Cu<sub>2</sub>SiO<sub>3</sub> (#36) by DFT (PBE) (remark: doubtful) → reciprocal of the direction-averaged inverse hole effective mass 2.126 mₑ
AlBAs<sub>2</sub> (#115) by PET-OMAD-S (machine-learned potential) (remark: without LO-TO splitting) → highest phonon wavenumber at q = 0 (without LO–TO splitting) 592 1/cm
FeCsO<sub>2</sub> (#71) by r2SCAN+U → net magnetic moment μ 0.00 μ_B/atom
Ge<sub>3</sub>As<sub>2</sub>Te<sub>3</sub> (#160) by DFT (r2SCAN) → net magnetic moment μ 0.00 μ_B/atom
Li<sub>3</sub>As (#194), +1% uniaxial strain along [0001] by PBEsol+D3(BJ) → mean atomic volume 14.7 Å^3/atom; vs expt.: unstrained Li3As (P63/mmc): volume = 16.27 Å³/atom (diffraction)
MoGe (P-6m2) by DFT (r2SCAN) → electrical resistivity at 300 K 15.0 μΩ cm
Si (I-43m), +3.6% uniaxial strain along [001], other dimensions held by DFT (PBE) → static dielectric constant ε<sub>0</sub> 12.3; vs expt.: unstrained Si (Fd-3m): static permittivity = 11.6 (single crystal, at 300 GHz)
CaNaKCl<sub>4</sub> (#74) by r2SCAN+rVV10 → mean atomic volume 30.2 Å^3/atom
Y2Al5C5 (P-6m2), interstitial He by DFT (PBEsol) → He binding energy (one added atom) -0.93 eV, relaxation volume Ω<sub>rel</sub> of an interstitial helium atom 3.5 Å³, net cell magnetic moment change ΔM for one added He atom 0.00 Bohr magnetons
MnSrSi<sub>2</sub>O<sub>6</sub> (#87) by r2SCAN+U → ρ<sub>calc</sub> 3.52 g/cc, energy relative to the most stable decomposition products 91 meV per atom
LiAsO<sub>2</sub> (#99) by PBE+D3 → calculated direct band gap 1.523 eV
antifluorite Na2Se (Fm-3m) by GW (G0W0 from PBE) → calculated band gap 3.69 eV
cubic Na<sub>2</sub>S by DFT (PBEsol) → lowest optical phonon frequency at Γ (imaginary shown as negative) 186.2 1/cm, mean clamped-ion dielectric constant 3.553, mean phonon thermal conductivity κ<sub>ph</sub> at a temperature of 300 K 5.910 W m-1 K-1, mean phonon thermal conductivity κ<sub>ph</sub> at 300 K, excluding phonon-isotope scattering 5.927 W m-1 K-1, polarization-averaged long-wavelength refractive index 1.885, birefringence n<sub>∥</sub> − n<sub>⊥</sub> relative to the optic axis 0.000
monoclinic Cu2SiS3 (Cc), compare: mixture by DFT (PBEsol) → PBEsol band gap 1.19 eV; vs expt.: band gap = 2.56 eV (powder)
ordered Hf<sub>0.5</sub>Zr<sub>0.5</sub>S<sub>2</sub> (#164), point defect I<sub>S</sub> (site 3 of 4), 1 in 24 by PBE+D3(BJ) (remark: doubtful: the moment doesn't fit the electron count, so bands are partly filled on this k-mesh) → net spin magnetic moment per cell 0.580 Bohr magnetons, largest single-site spin moment (m<sub>max</sub>) 0.083 Bohr magnetons
TiZrSe<sub>2</sub>Te<sub>2</sub> (#6), nanosheet, 1 layer by DFT-LDA → cleavage energy 0.35 J/m2
TiCu<sub>3</sub>CsS<sub>4</sub> (#21) by hybrid DFT (HSE06) → calculated band gap 2.39 eV
Sn<sub>4</sub>Ir<sub>3</sub>La (#123), no spin by DFT (r2SCAN) → bulk modulus K 131 GPa
delafossite AlCuO<sub>2</sub> (#166), +1% biaxial strain in the (0001) plane by DFT (PBE) (remark: without LO-TO splitting) → highest phonon wavenumber at q = 0 (without LO–TO splitting) 724 1/cm; vs expt.: unstrained AlCuO2 (delafossite, R-3m): highest zone-centre phonon = 767 cm⁻¹ (powder, Raman spectroscopy)
SrGeS<sub>2</sub> (#11), temperature: 300 by Boltzmann equation in PET-MAD (on a structure that the potential relaxed and DFT didn't) → MLIP-BTE ⟨κ<sub>lat</sub>⟩ at 300 K 3.80 W m-1 K-1, MLIP-BTE lattice thermal conductivity κ<sub>L</sub> in the best-conducting direction at 300 K 5.30 W m-1 K-1, lowest directional lattice thermal conductivity at 300 K from the Boltzmann transport equation with a machine-learning interatomic potential 1.60 W m-1 K-1, κ<sub>L</sub> anisotropy (max/min) at 300 K from the phonon BTE with an ML potential 3.23, mean phonon thermal conductivity κ<sub>ph</sub> at 300 K for isotopically pure material (Boltzmann transport, machine-learned force field) 3.80 W m-1 K-1, average phonon broadening relative to mode frequency at 300 K from the BTE with a machine-learning force field 2.2 %
B1 CsH by DFT (r2SCAN) → mean atomic volume 32.5 Å^3/atom; vs expt.: volume = 32.40 Å³/atom (diffraction)
hcp Na(0001) surface, 12.4 Å film by RPBE (remark: doubtful: it includes the strain energy of another functional's geometry) → γ<sub>surf</sub> 0.19 J/m2; vs expt.: Na (bcc, Im-3m): mean surface energy = 0.273 J/m² (polycrystal, ultrasonic measurement)
ordered Ta<sub>0.5</sub>Nb<sub>0.5</sub>N (#164) by DFT (PBEsol) → bulk modulus K 353 GPa
AlGaNP (#156), +2.4% uniaxial strain along [11-20], other dimensions held by PET-OMat-S (machine-learned potential) → E(ε) − E(0) 4.181 meV per atom, applied uniaxial stress (σ > 0 for tension) 3.389 GPa
TaSrN<sub>2</sub> (#166) by anisotropic Eliashberg theory in PBEsol → superconducting transition temperature from anisotropic Eliashberg theory 8.7 K
LiAsSe<sub>2</sub> (#9) by r2SCAN+rVV10 → mean atomic volume 22.0 Å^3/atom; vs expt.: volume = 21.74 Å³/atom (100 K, diffraction)
ordered SiAs<sub>0.5</sub>P<sub>0.5</sub> (#8), nanosheet, 2 layers by PBE+D3(BJ) (remark: doubtful) → cleavage energy 0.44 J/m2
MoCrKF<sub>6</sub> (#119) by DFT (r2SCAN) → net magnetic moment μ 0.00 μ_B/atom
Cr<sub>2</sub>LiAs<sub>3</sub> (#193) by DFT (PBE) → mean atomic volume 16.7 Å^3/atom
ThSiF8 (Amm2) by r2SCAN+rVV10 → net magnetic moment μ 0.00 μ_B/atom
NaGeBrF2 (P2_1/m, no. 11) by DFT (r2SCAN) → formation energy from the elements -2.06 eV per atom
SrCu2As2 (I4/mmm) by DFT (PBEsol) → ρ<sub>calc</sub> 6.58 g/cc, electronic DOS g(E<sub>F</sub>) 0.40 per eV per atom